With GGA-PBEsol, we obtain for Y2OS2 in P21/c a mean atomic volume of 19 Å^3/atom. As measured, Y2OS2 (P21/c) has a volume of 19.20 Å³/atom (293 K, diffraction).
Calculations on Sc4GeSe3 in Cmmm with MS2 (remark: doubtful: it includes the strain energy of another functional's geometry) yield an enthalpy of formation of -1.5 eV/atom.